- PuBC (space group Cmcm, #63): GGA-PBE calculated density 12.04 g/cm³, energy above the convex hull of competing phases 6 meV atom⁻¹, cohesive energy 6.09 eV/atom, D(E_F) 1.71 per eV per atom
- spinel Ni3O4: r2SCAN meta-GGA mean atomic volume 9.5 Å3/atom
- β-silicon carbide, uniaxial strain ∥ [110]: -2%: GW (G0W0 from PBE) calculated E_gap 2.01 eV [measured: unstrained SiC (3C, F-43m): band gap 2.2 eV (298 K)]
- ordered Cs0.5Rb0.5Br2.5Cl0.5 (space group P2_1/m, #11), spin polarisation off: r2SCAN+rVV10 mean atomic volume 34.8 Å3/atom
- PtCuAl (space group P3m1, #156): PET-OMat-S (machine-learned potential) frequency of the lowest Γ-point optical mode (negative values denote imaginary frequencies) 87.09 cm-1
- 2H-gallium antimonide, (10-10) biaxial strain, ε = +1%: r2SCAN meta-GGA calculated E_gap 0.29 eV [measured: GaSb (P63mc): band gap 0.84 eV (nanostructure, monochromated valence EELS onset)]
- PbCdSnF6 (space group Cmcm, #63): r2SCAN+rVV10 calculated smallest direct band-gap energy E_g,dir 3.45 eV
- Ge2CO2 (space group I-4m2, #119), 2D form, 5-layer stack: PBE+D3(BJ) energy of cleavage 0.38 J/m²
- TiTaNb2N4 (space group P4mm, #99), lattice fixed to that of HfTaNb2N4: r2SCAN meta-GGA calculated E_gap 0.00 eV
- Hg3I2Br (space group I4/mmm, #139): r2SCAN+rVV10 calculated density 7.72 g/cm³, energy above the convex hull of competing phases 5 meV atom⁻¹, cohesive energy 1.46 eV/atom
- NaMgCl3 (space group R-3): r2SCAN+rVV10 ΔE_f -2.19 eV/atom
- ordered W0.5Mo0.5S2 (space group Cm, #8): r2SCAN+rVV10 mean atomic volume 18.2 Å3/atom
- CoCu3 (space group Pm-3m, #221): GGA-PBEsol (remark: doubtful) D(E) averaged from about 0.4 eV below to about 0.4 eV above E_F 1.096 states/eV per atom, spin polarisation in the vicinity of the Fermi level -73.21 %
- YCoNi (space group Imma, #74): r2SCAN meta-GGA calculated density 7.46 g/cm³, energy above the convex hull of competing phases 60 meV atom⁻¹, cohesive energy 4.71 eV/atom, D(E_F) 0.71 per eV per atom
- RbNaSeO3 (space group P6_3mc, #186): HSE06 hybrid DFT calculated smallest direct band-gap energy E_g,dir 6.19 eV
- RbTaMoO6 (space group P4_1, #76): r2SCAN, quasi-harmonic to first order α_V/3 at 300 K (r2SCAN) 3.1 10⁻⁶/K, linear thermal expansivity α averaged from 300 K to 1000 K using the r2SCAN meta-GGA 3.7 10⁻⁶/K, thermodynamic Gruneisen parameter γ_th at T = 300 K from the r2SCAN meta-GGA 0.36, (∂P/∂T)_V at 300 K (r2SCAN) 0.73 MPa/K, linear thermal expansion coefficient along the a axis at 300 K (r2SCAN) 10.0 10⁻⁶/K, α_b (300 K, r2SCAN) 10.0 10⁻⁶/K